amorphous silicon aluminum boron oxynitride (Si0.6Al0.25B0.15O0.863N0.625) by r2SCAN+rVV10 (remark: a learned potential made the glass) -> isochoric specific heat capacity from harmonic phonons at 100 K 0.217 kJ/(kg K), isochoric specific heat capacity from harmonic phonons at 150 K 0.376 kJ/(kg K), isochoric specific heat capacity from harmonic phonons at 200 K 0.518 kJ/(kg K), isochoric specific heat capacity from harmonic phonons at 250 K 0.641 kJ/(kg K), isochoric specific heat capacity from harmonic phonons at 300 K 0.744 kJ/(kg K), isochoric specific heat capacity from harmonic phonons at 400 K 0.900 kJ/(kg K)
Sr3SiO (Imma, #74) by r²SCAN -> cell volume per atom 25.6 Å3/atom [measured: Sr3SiO (Pnma): volume = 25.54 Å³/atom (diffraction)]
ordered MgTe0.25Se0.75 (Pm-3m, #221), under biaxial strain of +2% in the (111) plane, other dimensions fixed by HSE06 -> ⟨d_NN⟩ 2.836 Å, shortest Mg–X distance (X in the first shell) 2.836 Å, maximum distance from Mg to its first-shell neighbors 2.836 Å
SrSnSiO5 (C2/c, #15) by r²SCAN -> ε_s 12.1
ordered Ge0.125Si0.875O2 (P3121, #152), n-type conduction by r2SCAN with spin–orbit coupling -> thermoelectric power (TEP) at 300 K with doping of 1e+18 per cubic centimetre -417 μV K⁻¹, thermoelectric power (TEP) at 300 K with doping of 1e+19 per cubic centimetre -224 μV K⁻¹, thermoelectric power (TEP) at 300 K with doping of 1e+20 per cubic centimetre -75 μV K⁻¹
MnPt6Au (P4/mmm) by r²SCAN -> PDOS(E_F) of manganese 3d orbitals per eV per atom of Mn 0.18, PDOS(E_F) of platinum 5d orbitals per eV per atom of Pt 0.91, PDOS(E_F) of gold 5d orbitals per eV per atom of Au 0.20
Cr5Ga (Cmmm, #65) by r²SCAN -> largest atomic magnetic moment 2.66 μB, magnetic polarization J 0.43 T, absolute DOS spin polarization at E_F 31 %
MgCdNp2O8 (Cmmm, #65) by HSE06 -> computed minimum direct band gap 3.30 eV
BIBO (Pca21, #29), O_i center by r2SCAN with HSE06 band edges -> unpaired electron count at charge +2 0.00, unpaired electron count at charge 0 0.00, unpaired electron count at charge -1 1, unpaired electron count at charge -2 0.00
NbMo (Fd-3m, #227), at the lattice parameters of VMo by r2SCAN-L -> near-Fermi-level density of states (DOS, window half-width ≈ 0.2 eV) 0.573 states/eV per atom, average electron speed at the Fermi level 8.703 10⁵ m/s
Na2BaCaBr6 (R3) by r2SCAN+rVV10 -> zz component of the Ba electric-field-gradient tensor in its principal axis system 4.37 ×10²¹ V/m², η_Q(Ba) 0.00, absolute value of eQV_zz/h at the barium nucleus 24.9 MHz, highest nuclear quadrupole resonance frequency of barium 12.5 MHz, zz component of the Ca electric-field-gradient tensor in its principal axis system 0.137 ×10²¹ V/m², η_Q(Ca) 0.00
MnAlSiPS3 (P3m1, #156) by r2SCAN+rVV10 -> shear modulus μ 27 GPa, modulus of elasticity in tension 68 GPa
Mg2Cd3Te5 (I-4m2), +1.6% uniaxial strain along [100] by PBEsol -> wavenumber of the lowest-lying optical phonon at the Brillouin zone centre (negative if imaginary) 28.46 cm-1
Ca3Pd7Ga4 (C2/m, #12) by r²SCAN -> real dielectric function ε_1(633 nm) -6.2, imaginary part of the dielectric function at 633 nm 16
a-ZnSnOx (Zn:Sn = 51:49) by r2SCAN+rVV10 (remark: a learned potential made the glass) -> electronic dielectric constant ε_el 4.23, ε(0) 14.9
Na3BiO4 (I4/mmm, #139) by DD-r2SCANH -> photon energy at which the absorption coefficient reaches 10 μm⁻¹ 3.343 eV, reflectivity at 589 nm 12.30 %, n at 589 nm 2.080, k (589 nm) 0.000, n at 193 nm 2.462, k (193 nm) 1.056
RbPdH2F8 (P-1, #2) by r2SCAN shifted to the HSE06 gap -> threshold energy for direct absorption of 10 per micrometer 1.82 eV, ideal PCE at 0.5 μm absorber thickness (direct transitions only) 21.3 %
Na2CePrSe4 (P2/m) by HSE06 (remark: 4f levels left out) -> computed band gap 2.69 eV
PtSnSe (Pca21, #29), n-type conduction by r2SCAN with spin–orbit coupling (remark: The undoped crystal's own electrons and holes change the coefficient by 10 μV/K or more up to 10¹⁸ per cm³ at 600 K and up to 10¹⁹ at 900 K, and the second set's often at heavier doping and lower temperature too. Those values hang on the gap, and on giving electrons and holes the same relaxation time. r2SCAN usually makes a gap too narrow. HSE06 gives these bands a gap of 0.67 eV) -> peak thermoelectric power factor per relaxation time at 300 K 8.3 ×10¹⁰ W/(m K² s), peak thermoelectric power factor per relaxation time at 600 K 28 ×10¹⁰ W/(m K² s), peak thermoelectric power factor per relaxation time at 900 K 55 ×10¹⁰ W/(m K² s)
CuC10N2H6I4Cl2 (P-1) by r2SCAN+rVV10 -> hole effective mass m_h* at 15° from the (100) normal 3.8 m_e, effective hole mass 7° away from the [111] direction 14 m_e, effective hole mass 11° away from the [01−1] direction 31 m_e
La2ZnS4 (Pnma, #62), 600 K by r2SCAN+rVV10 -> 50% thermal conductivity accumulation frequency at 100 nm grain size 37 cm-1, 90% thermal conductivity accumulation frequency at 100 nm grain size 118 cm-1
Sr5(BO3)3F (Pnma, #62) by r²SCAN -> B/G ratio 2.10, longitudinal sound velocity 5.30 km/s, transverse speed of sound 2.86 km/s, Debye-averaged speed of sound 3.19 km/s, θ_D 395 K, theoretical minimum κ_L 1.1 W/m·K
iron pernitride (Pnnm, #58) by r²SCAN -> modulus of elasticity in tension 367 GPa
ZnGa2Te2S2 (C2) by r2SCAN+rVV10 -> effective mass of electrons 0.26 m_e
Ag6In(31-1) surface (C2/m, #12) by RPBE -> hydrogen adsorption energy calculated with the RPBE functional 0.27 eV, sulfur adsorption energy calculated with the RPBE functional -0.29 eV, DFT-RPBE ΔΔE_ads(H − S) 0.56 eV
RbK4LiAs2 (R-3m) by AM05 (remark: doubtful: it includes the strain energy of another functional's geometry) -> formation energy from the elements -0.42 eV per atom
Ba2SrCr2O6 (I4/mmm, #139) by r2SCAN+U -> m_h (∥ ab) 2.7 m_e
Ca2Mg5Si8O22(OH)2 (C2/m) by r²SCAN -> shear modulus μ 60.2 GPa, modulus of elasticity in tension 146 GPa, Poisson ratio 0.22, D_calc 2.97 g/cc, bulk modulus B 80.4 GPa, A_U 0.73 [measured: density = 2.99 g/cm³ (tremolite), bulk modulus = 85 GPa (tremolite, single crystal, linear P-V fit, DAC single-crystal XRD)]
LaZnGeF (P4/nmm, #129) by r²SCAN -> imaginary part of the interband dielectric function at 0.5 eV 6.3, imaginary part of the interband dielectric function at 0.75 eV 3.7, imaginary part of the interband dielectric function at 1 eV 3.1, imaginary part of the interband dielectric function at 1.25 eV 5.0, imaginary part of the interband dielectric function at 1.5 eV 8.6, imaginary part of the interband dielectric function at 2 eV 12
La12Ni6Ag (Im-3) by r²SCAN -> Bader volume averaged over La sites 28.5 Å³, Bader volume averaged over Ni sites 22.5 Å³, Bader volume averaged over Ag sites 40.2 Å³
InNiBi (F-43m, #216), at the lattice parameters of InNiSb by r²SCAN -> ⟨d_NN⟩ 2.695 Å, average distance from the Bi site to its 4 nearest neighbors 2.695 Å
platinum monoboride (P-3m1, #164) by r²SCAN -> bulk modulus B 212 GPa